Computed values

Task: estimate the SevenNet-0+D3(BJ) (machine-learned potential) result for GaIn3Se3S (Cm) (+1% [001] uniaxial strain).
Answer: lowest optical phonon frequency at Γ (imaginary shown as negative) 31.17 cm^-1

Task: estimate the r2SCAN+rVV10 result for CsNdCdTe3 (Cmcm).
Answer: highest lattice vibrational frequency 168 cm^-1, maximum longitudinal phonon frequency at the Gamma point 168 cm^-1, centroid of the phonon DOS 88 cm^-1, Debye temp. (from avg. phonon frequency) 168 K, maximum phonon gap width Δω_max 0 cm^-1 and ZPVE 16.3 meV per atom

Q: What does r2SCAN give for HfAu3Te4 (P-43m)?
A: The density ρ is 8.76 g cm⁻³, the decomposition energy ΔE_d (compound minus competing phases) is 37 meV per atom, the E_coh per atom is 3.60 eV atom⁻¹ and the DOS at the Fermi level is 0.54 per eV per atom.

In the lab, CuCl (F-43m) shows a formation enthalpy of -137.2 kJ/mol (nantokite, 298 K).
Task: estimate the r2SCAN+D3 result for zinc-blende CuCl (F-43m).
Answer: enthalpy of formation -0.5 eV atom⁻¹

Task: estimate the r2SCAN result for CrCo2Pt3 (Cmmm).
Answer: mean atoms-in-molecules (AIM) basin volume for Cr 9.8 Å3, mean atoms-in-molecules (AIM) basin volume for Co 10.2 Å3 and mean atoms-in-molecules (AIM) basin volume for Pt 17.5 Å3

Experiment gives unstrained ZnGeP2 (I-42d) a band gap of 2.0 eV (single crystal, absorption edge and electroreflectance).
Task: estimate the v2-sregTM result for chalcopyrite ZnGeP2 (I-42d) (+3.6% (001) biaxial strain, out-of-plane dimension fixed).
Answer: calculated E_g 1.2 eV

Task: estimate the the study of a defect in DD-RSH-CAM (with r2SCAN's lattice and size correction) result for the point defect C_i in 8H-SiC (P63mc).
Answer: distance of the deepest charge transition level from the closer band edge, calculated with DD-RSH-CAM 1.19 eV

Task: estimate the r2SCAN+rVV10 result for Pu3PaNa3Se8 (R-3m).
Answer: absolute value of the spin moment μ_S at the Pa site (SOC included) 0.80 Bohr magnetons, absolute value of the spin moment μ_S at the Pu site (SOC included) 4.67 Bohr magnetons and net spin magnetisation including spin-orbit coupling 15.50 μB per formula unit

Task: estimate the r2SCAN+U result for Mg2TaVO6 (P21/m).
Answer: antiferromagnetic ordering temperature 20 K, mean-field ordering temperature 37 K, Weiss temperature -24 K, energy width of the spin-wave spectrum 11 meV, speed of the fastest magnons 5.2 km s⁻¹ and lowest spin-wave speed c_min 0.77 km s⁻¹

Task: estimate the r2SCAN result for Mn4MgS6 (P-1).
Answer: Mn–S nearest-neighbor distance 2.40 Å and Mg–S nearest-neighbor distance 2.49 Å

Task: estimate the r2SCAN result for SrAu2ZnSn (C2).
Answer: density of states N(E) averaged over approximately E_F ± 0.4 eV 0.415 states/eV per atom and ΔE vs. I-4m2 order 7.087 meV per atom

Task: estimate the r2SCAN result for Ti2Co2Zn (P4/mbm).
Answer: antiferromagnetic ordering temperature 179 K, mean-field ordering temperature 214 K, energy width of the spin-wave spectrum 370 meV and speed of the fastest magnons 90 km s⁻¹

Task: estimate the r2SCAN+rVV10 result for PaEuI6 (C2/c).
Answer: hull distance 0.0 meV per atom, E_coh per atom 3.66 eV atom⁻¹, density ρ 5.22 g cm⁻³ and E_form (SOC) -1.398 eV atom⁻¹

Q: What does r2SCAN+U give for Cr3RbO8 (C2/m)?
A: The number of 4p electrons per rubidium atom in filled states is 6.0, the rubidium 4p band centre (filled states only, valence band top at zero) is -8.68 eV, the number of 3d electrons per chromium atom in filled states is 3.9, the chromium 3d band centre (filled states only, valence band top at zero) is -3.82 eV, the number of 2p electrons per oxygen atom in filled states is 4.7 and the oxygen 2p band centre (filled states only, valence band top at zero) is -2.97 eV.

Q: What does r2SCAN+rVV10 give for Y2NaKCl8 (P2/m)?
A: The average net Bader charge per K atom is 0.85 e, the average net Bader charge per Na atom is 0.89 e, the average net Bader charge per Y atom is 2.20 e and the average net Bader charge per Cl atom is -0.77 e.

Task: estimate the HSE06 result for AlZn2CuS4 (I-42m).
Answer: calculated minimum vertical gap between the valence and conduction bands 3.09 eV

Task: estimate the EV93 result for Fe2Pt (Fd-3m) (spins up-up-down-down).
Answer: calculated E_g 0.0 eV

Q: What does r2SCAN give for ScNbC2 (R-3m)?
A: The enthalpy of formation is -0.7 eV atom⁻¹.

Q: What does r2SCAN+U shifted to the HSE06 gap give for MgMn4O8 (C2/m)?
A: The direct absorption onset at α = 1 μm⁻¹ is 2.89 eV, the calculated absorption onset energy minus bandgap is 0.33 eV, the direct absorption onset at α = 10 μm⁻¹ is 3.46 eV, the α_direct at λ = 589 nm is 0.00 per μm and the maximum theoretical PV efficiency for a 0.5-micrometer-thick absorber (direct absorption only) is 5.0 %.

Q: What does r2SCAN give for Nb on Ti's site next to a vacancy of Ti in anatase TiO2 (I41/amd) (remark: the host may rearrange around Nb_Ti–v_Ti(+1); the host may rearrange around Nb_Ti–v_Ti(0))?
A: The metastable transition level ε(+1/0) measured from the VBM is 1.36 eV.

Q: What does PBEsol give for Ag4Sr2Ba (Immm)?
A: The enthalpy of formation is -0.3 eV atom⁻¹.

Q: What does r2SCAN with hybrid band edges give for amorphous Al0.8B0.2O0.6N0.6 on GaN (remark: a learned potential made the glass; this method failed a lab check: barrier for electrons)?
A: The electron injection barrier is 2.09 eV.

Task: estimate the r2SCAN+SOC result for conduction-band electrons in Au2BaSiS4 (I222).
Answer: S (600 K, doping 1e+18 cm⁻³) -448 μV/K, S (600 K, doping 1e+19 cm⁻³) -255 μV/K and S (600 K, doping 1e+20 cm⁻³) -96 μV/K

Task: estimate the r2SCAN shifted to the HSE06 gap result for BeLuLa3S7 (P63).
Answer: calculated absorption onset energy minus bandgap 0.14 eV, direct absorption onset at α = 10 μm⁻¹ 3.57 eV, α_direct at λ = 589 nm 0.00 per μm and maximum theoretical PV efficiency for a 0.5-micrometer-thick absorber (direct absorption only) 11.5 %